Simulation summary

optPBE-vdW predicts that KLiSe [P-6m2] has a polycrystalline shear modulus in the Voigt-Reuss-Hill approximation of 15.83 GPa, a Young's modulus E in the Hill approximation of 38.82 GPa, a second-order elastic constant C11 of 56.93 GPa, a second-order elastic constant C12 of 16.68 GPa and a second-order elastic constant C13 of 7.48 GPa.
r2SCAN+U predicts that Li₄GeV₂SiO₁₀ [P-4m2, No. 115] has an average volume per atom of 10 Å³ per atom.
r²SCAN gives Sc₁₁Nb₃O₂₄ [P1, No. 1] a 11 component of the elastic stiffness tensor in Voigt notation of 341 GPa, a 12 component of the elastic stiffness tensor in Voigt notation of 107 GPa, a 13 component of the elastic stiffness tensor in Voigt notation of 115 GPa, a 22 component of the elastic stiffness tensor in Voigt notation of 333 GPa, a 23 component of the elastic stiffness tensor in Voigt notation of 106 GPa and a 33 component of the elastic stiffness tensor in Voigt notation of 311 GPa.
r2SCAN with HSE06 band edges predicts that molybdenum incorporated on the vanadium sublattice in alpha-Zn₂V₂O₇ (remark: further charges may be stable) has a ZPL position for hole capture by a center of charge 0 of 3.13 eV, a structural relaxation energy after a defect of charge 0 captures a hole of 0.63 eV, a ⟨ħω⟩ (h⁺ capture, initial q = 0) of 84 meV, a Huang–Rhys factor S (lower bound, hole capture, q = 0) of 7.6, a classical hole capture barrier (q = 0) of 2.46 eV and a vertical emission energy for radiative hole capture by the 0 state of 2.49 eV.
r2SCAN+U+rVV10 gives CaFe2Br8 [C2/m] a total magnetic moment per atom of 0.0 Bohr magnetons per atom.
r2SCAN+U gives Sr2NiRuO6 [P4/mnc] a Sr 4d PDOS at EF (states/eV/Sr atom) of 0.067, a Ni 3d PDOS at EF (states/eV/Ni atom) of 0.080, a Ru 4d PDOS at EF (states/eV/Ru atom) of 1.69 and an O 2p PDOS at EF (states/eV/O atom) of 0.43.
In experiments on Cu2ZnSnSe4 (I-4), the band gap is 0.95 eV (tetragonal (kesterite or stannite), 300 K, spectroscopic ellipsometry) and the band gap is 0.93 eV (tetragonal (kesterite or stannite), 300 K, spectroscopic ellipsometry). HSE gives kesterite Cu2ZnSnSe4 [I-4] a computed direct band gap of 0.78 eV and a computed SOC-corrected band gap of 0.70 eV.
r²SCAN predicts that In₂Ga₇Sn [Cmmm, No. 65] has a ρ × λ (worst axis) of 14.5 ×10⁻¹⁶ Ω m².